First-principles data

GGA-PBEsol run on Mg2Hg2STe3 (Pm, monoclinic) finished: volume = 31.2 Å³/atom
r²SCAN+rVV10 run on Ba2Sb3 (P21/c, monoclinic) finished: volume = 37.4 Å³/atom
SevenNet-0 (machine-learned potential) run on ordered Ti2In0.5Ga0.5 (C2/m, monoclinic) (remark: doubtful: it relaxed to a cell whose proportions differ from the given one's by over 8%) finished: volume = 17.6 Å³/atom
GGA-PBEsol run on MgLa2MoO6 (R-3) finished: volume = 12.3 Å³/atom
r²SCAN run on CrFeRuGa (Imm2) finished: volume = 13.3 Å³/atom
SG4 run on SrPd2SiAs (I4mm, tetragonal) finished: volume = 18.5 Å³/atom
r²SCAN+D3(BJ) run on H4CuO2Cl2 (Pmna) finished: volume = 11.8 Å³/atom; vs experiment: volume 12.34 Å³/atom (diffraction)
r²SCAN run on Pb7S3SeTe3 (R3m), -3% biaxial strain in the (10-10) plane finished: volume = 29.4 Å³/atom